K2TlPO4 (space group Imm2), +1.5% biaxial strain in the (001) plane
functional: HSE06
calculated minimum direct energy gap: 5.074 eV
reciprocal of the direction-averaged inverse hole effective mass: 1.252 m_0
strain energy: 1.305 meV per atom
mean in-plane stress σ_∥ (positive = tensile): 0.982 GPa

Hg3STe2 (space group C2)
functional: r2SCAN0+SOC
calculated minimum direct energy gap: 2.188 eV

LaY2O4I (space group P4/mmm), on the lattice of LaSb2O4I
functional: mBEEF
calculated minimum direct energy gap: 2.609 eV

Ag3PS2Te2 (space group C2)
functional: HSE06
calculated minimum direct energy gap: 1.625 eV

ordered PbS0.4Se0.6 (space group I4/mmm)
functional: GW (G0W0@HSE06)
calculated minimum direct energy gap: 0.789 eV

CuAu-ordered GaAlN2 (space group P-4m2), at 16 GPa
functional: HSE06@PBE
calculated minimum direct energy gap: 4.803 eV

RbK2NaBr4 (space group P2/m), +1.5% biaxial strain in the (001) plane
functional: HSE06
calculated minimum direct energy gap: 5.248 eV

CdZn3S4 (space group P-43m)
functional: DD-r2SCANH
calculated minimum direct energy gap: 3.483 eV
lab value: Cd0.25Zn0.75S (alloy, P63mc): band gap = 3.2 eV (film, optical absorption)

Pb2GeO4 (space group I4/mmm)
functional: DD-RSH-CAM
calculated minimum direct energy gap: 3.654 eV
median of the energy distribution of optical transitions: 7.437 eV

CaLa2TiO6 (space group C2/m)
functional: B3PW91
calculated minimum direct energy gap: 5.223 eV

SrPdO3 (space group C2/m), +2% biaxial strain in the (010) plane, other dimensions held
functional: B3PW91
calculated minimum direct energy gap: 3.553 eV

C14H18Br2At2N2 (space group P-1), +0.75% uniaxial strain along [100]
functional: GAM
calculated minimum direct energy gap: 2.319 eV

LiCN (space group Pnma), +3.6% shear strain between [001] and [010]
functional: HSE06
calculated minimum direct energy gap: 7.398 eV
strain energy: 0.247 meV per atom
shear stress: 0.130 GPa

Cd5SSeTe3 (space group Cm)
functional: HISS
calculated minimum direct energy gap: 1.523 eV
reciprocal of the direction-averaged inverse hole effective mass: 0.421 m_0

Cu2MgSiSSe3 (space group Cm)
functional: PBEsol+U+SOC
calculated minimum direct energy gap: 1.369 eV

Ga6Se5S (space group P3m1)
functional: TASK
calculated minimum direct energy gap: 2.243 eV